a-La18.2Te18.2O63.6 by r2SCAN+rVV10 (remark: a learned potential made the glass) -> material density 5.677 g/cc, elastic modulus 50.382 GPa, average cation CN 5.556, average bond length 2.326 Å, formation energy per atom (E_form) -2.409 eV per atom
triclinic C1 Ge1 O7 Y2 in P-1 by r²SCAN -> vibrational free energy F_vib at T = 50 K 86 meV per atom, vibrational free energy F_vib at T = 100 K 84 meV per atom, vibrational free energy F_vib at T = 200 K 76 meV per atom, vibrational free energy F_vib at T = 298 K 62 meV per atom, vibrational free energy F_vib at T = 600 K -17 meV per atom, vibrational free energy F_vib at T = 1000 K -172 meV per atom
orthorhombic Au1 Ni2 Sn1 in Cmcm by r²SCAN -> room-temperature resistivity 14.1 μΩ cm
monoclinic Cu2 Pd1 Sr2 in C2/c by r²SCAN -> L* 74, CIELAB a* 3, CIE b* 3, CIELAB chroma C* 4
monoclinic Ag2 As2 Hf1 O6 in C2/m, conduction electrons by HSE06 with spin–orbit coupling -> peak relaxation-time-normalized power factor at room temperature 3.1 ×10¹⁰ W/(m K² s), peak relaxation-time-normalized power factor at 600 K 8.3 ×10¹⁰ W/(m K² s), peak relaxation-time-normalized power factor at 900 K 14 ×10¹⁰ W/(m K² s)
LiPbNdIrO6 in P21 by r²SCAN -> bulk modulus B0 97 GPa
orthorhombic As1 Ca1 Mg1 Sb1 Sr1 in Cmc2_1 by r2SCAN+rVV10 -> average phonon frequency of the Sr atoms 104 1/cm, average phonon frequency of the Ca atoms 168 1/cm, average phonon frequency of the Mg atoms 233 1/cm, average phonon frequency of the Sb atoms 107 1/cm, average phonon frequency of the As atoms 135 1/cm
triclinic Cu1 F6 Mo1 in P-1 by r2SCAN+U -> average second-order on-site IFC of Cu atoms 211 N/m, average second-order on-site IFC of Mo atoms 569 N/m, average second-order on-site IFC of F atoms 136 N/m
cubic Cs1 K1 N4 V2 in F-43m by SevenNet-0 (machine-learned potential) -> longitudinal wave velocity of the polycrystalline aggregate 6.188 km s⁻¹, polycrystalline transverse sound velocity 2.706 km s⁻¹, Debye characteristic temperature from elastic data 346.2 K
orthorhombic Ca3 In3 Zn2 in Cmcm by r²SCAN -> ρλ along the worst axis 30.3 ×10⁻¹⁶ Ω m²
orthorhombic ScC (scandium monocarbide) in Pnma by r²SCAN -> √⟨v_F²⟩ 2.49 10⁵ m/s, intraband plasma frequency for a-axis polarisation 1.76 eV, intraband plasma frequency for b-axis polarisation 2.29 eV, c-axis plasma frequency 1.43 eV
tetragonal Ga5 Rh1 Sr1 in P4/mmm by r²SCAN -> formation energy per atom -0.41 eV per atom
tetragonal Cu2 O2 Se2 Sr2 Zn1 in I4/mmm by HSE06 -> calculated Eg (direct) 1.94 eV, bandgap calculated with spin–orbit coupling (SOC) 1.89 eV; vs experiment: band gap 2.16 eV (powder, diffuse reflectance), band gap 2.2 eV
YZn10Al2 in Fmmm by the RPA on formation and cohesion (on r2SCAN's orbitals) -> RPA cohesive energy 1.84 eV per atom, ΔEf^RPA -0.17 eV per atom
orthorhombic Ga1 Y3 in Immm by r²SCAN -> Y 4d PDOS at EF (states/eV/Y atom) 0.89, Ga 4s PDOS at EF (states/eV/Ga atom) 0.005, Ga 4p PDOS at EF (states/eV/Ga atom) 0.35
tetragonal Ca1 Cr1 O10 Si4 in P4/ncc, (001) surface, terminated by half a plane of Ca, with CrO4 beneath, from the bulk band edges by HSE06 -> surface electron affinity 0.28 eV